DFT results

Crystal  Space group  System  Theory  Remark  Result  experimental value
V2SeS3  Pm  -  r2SCAN + SOC  -  MAE/V 0.19 MJ/m³; magnetic anisotropy ΔE 0.064 meV per magnetic atom; magnetocrystalline anisotropy field μ₀H_A 2.2 T; magnetic hardness parameter √(K/(μ₀M_s²)) 2.22; upper bound on (BH)_max 9 kJ/m³; spin-only magnetisation 0.22 T  -
cubic chromium nitride (100) with a cubic magnesium aluminate (100) overlayer  -  -  r2SCAN+rVV10 with HSE06 band edges  -  valence band lineup (MgAl2O4 measured from CrN) -2.91 eV; conduction band lineup (MgAl2O4 measured from CrN) 2.74 eV  -
NbTeI  R3m  (02-21) facet  r2SCAN+rVV10  may be polar  surface energy γ 0.43 J/m^2  -
1L-antimonene on a vanadium(100) electrode  -  -  r2SCAN+rVV10 with HSE06 band edges  the sheet didn't stay whole; this method failed a lab check: a barrier's change between two contacts, against spectra  n-type barrier height 1.168 eV; p-type barrier height 0.302 eV  -
YHfAu4  P4/mmm  (001) surface, ending in Au over Hf  r2SCAN  -  E_vac − EF 4.99 eV  -
Sc3Se2  Pnma  -  r2SCAN  -  number of electrons in occupied 3d states per Sc atom 2.1; band center ε_3d − EF of occupied Sc states -1.97 eV; number of electrons in occupied 4p states per Se atom 4.6; band center ε_4p − EF of occupied Se states -5.12 eV  -
Y2MgTe3  R-3c  -  r2SCAN+rVV10  -  number of electrons in occupied 4d states per Y atom 2.2; number of electrons in occupied 5s states per Te atom 1.7; band center ε_5s − EF of occupied Te states -12.59 eV; number of electrons in occupied 5p states per Te atom 4.7; band center ε_5p − EF of occupied Te states -4.23 eV  -
Cu5In  P-62m  -  LDA  -  formation enthalpy 0.01 eV/atom  -
Li4Ta3NbO12  R3  vacant Ta site (VTa), at (0, 0, 0.39), Wyckoff 3a  HSE06  -  (3+/2+) triple donor level above the valence band 1.52 eV; (3+/2+) triple donor level below the conduction band 3.66 eV; (0/5−) transition level above the valence band 2.38 eV; (0/5−) transition level below the conduction band 2.81 eV  -
BaAlPbH  P3m1  -  r2SCAN+rVV10  -  E(VB) − E(VB−1) 0.00 eV  -
Cs3NaMgSe2I2  I-4m2  (107) facet  r2SCAN+rVV10  -  surface energy γ 0.28 J/m^2  -
Cu2HgGeSe2S2  C2  at 300 K  r2SCAN  -  upper cut-off frequency enclosing 50% of the integrated spectral thermal conductivity κ(ω) for 100 nm grains 32 cm-1; upper cut-off frequency enclosing 90% of the integrated spectral thermal conductivity κ(ω) for 100 nm grains 90 cm-1  -
V4O7F5  C2  -  r2SCAN+U  -  net magnetization 0.06 Bohr magnetons per atom  -
Pd6CuAu2Zn3  Cmmm  20 GPa  HSE06  -  cell volume per atom 13.4 Å^3/atom  -
Mg2NbRh3  P-3m1  -  r2SCAN  -  bulk modulus B 170 GPa  -
Na2HOCl  P21/m  -  MACE-MPA-0 (machine-learned potential)  -  cell volume per atom 15.9 Å^3/atom  -
SrAuAs  P63/mmc  -  r2SCAN  -  main component Vzz of the EFG tensor at Sr -0.49 ×10²¹ V/m²; asymmetry parameter η of the Sr EFG tensor 0.00; Sr quadrupolar coupling magnitude 3.58 MHz; position of the highest-frequency peak in the strontium NQR spectrum 0.597 MHz; main component Vzz of the EFG tensor at As -16.3 ×10²¹ V/m²; asymmetry parameter η of the As EFG tensor 0.00  -
Sc2Ir5InB2  P4/mbm  -  r2SCAN  -  free-carrier plasma frequency 1.59 eV; vF,rms 3.08 ×10⁵ m/s; product of resistivity and mean free path 66.3 ×10⁻¹⁶ Ω m²; lowest free-carrier plasma energy 1.14 eV; Drude plasma energy (maximum over directions) 2.25 eV; resistivity–mean free path product along the best axis 38.7 ×10⁻¹⁶ Ω m²  -
Ba4MnPa3O12  Im-3m  -  r2SCAN  -  formation enthalpy -3.35 eV/atom  -
La2GaSi3  Imm2  -  r2SCAN  -  wavelength of the reflectance dip 450 nm; reflectance at the dip 46 %  -
NaB(OH)4  P21/c  -  r2SCAN+rVV10  -  energy above the ground-state hull 0.0 meV atom⁻¹; crystal binding energy relative to isolated atoms 4.47 eV/atom; ρ 2.02 g/cc  NaB(OH)4 (triclinic, P-1): density = 1.91 g/cm³ (specific gravity)
CH5B9Br5Cs  P4/nmm  (001) facet, top layer H, then C, 4 H, 4 B and 4 B  r2SCAN+rVV10  -  surface energy γ 0.11 J/m^2  -
WMoSe2S2  P-6m2  Re at the W position (ReW)  r2SCAN+rVV10 with HSE06 band edges  -  (+/0) donor level above the valence band 0.81 eV; (+/0) donor level below the conduction band 0.44 eV  -
C6H6CdN8O4  C2/c  -  r2SCAN+rVV10  -  cell volume per atom 10.6 Å^3/atom  volume = 10.92 Å³/atom (293 K, diffraction)
Bi2W2O9  Pbcn  vacant O site (VO), Wyckoff position 8d at (0.25, 0.01, 0.41)  r2SCAN with HSE06 band edges  further charges may be stable  (2+/0) transition level above the valence band 2.81 eV; (2+/0) transition level below the conduction band 0.76 eV  -
MgHfP2  R-3m  -  r2SCAN  -  ε1 at 633 nm 2.8; ε″(633 nm) 27  -
Ca3AgAu3  Imm2  -  r2SCAN  -  N_3d(EF) of Ca in states/(eV·Ca atom) 0.37; N_4d(EF) of Ag in states/(eV·Ag atom) 0.030; N_5d(EF) of Au in states/(eV·Au atom) 0.038  -
Rb2AuSb  Cmcm  -  r2SCAN+rVV10  -  theoretical band-gap energy 1.36 eV  -
V4WRh5  Pmmm  -  r2SCAN  metallic, and in good metals electrons carry most of the heat  B/G 2.32; compressional wave velocity 5.92 km s⁻¹; transverse sound velocity 3.10 km s⁻¹; mean sound velocity vm 3.47 km s⁻¹; Debye characteristic temperature 431 K; κph,min 1.2 W/(m·K)  -
Pnma NiGe(101) on I41/amd TiO2(101)  -  -  r2SCAN+rVV10 with HSE06 band edges  this method failed a lab check: a barrier's change between two metals on one substrate  n-type barrier height 0.23 eV; p-type barrier height 3.36 eV  -
Pb3VBr8  R-3m  -  r2SCAN+U+rVV10  -  effective mass of holes in the a–b plane 2.2 mₑ; hole effective mass along c 6.1 mₑ  -
ScTiB4  P6/mmm  -  G0W0 from r2SCAN  -  G0W0 electron lifetime at 2 eV 10.8 fs; electron IMFP at 2 eV (G0W0) 5.7 nm; electron IMFP at 5 eV (G0W0) 0.8 nm; G0W0 hole lifetime at 2 eV 11.8 fs; G0W0 hole inelastic mean free path at 2 eV 4.8 nm  -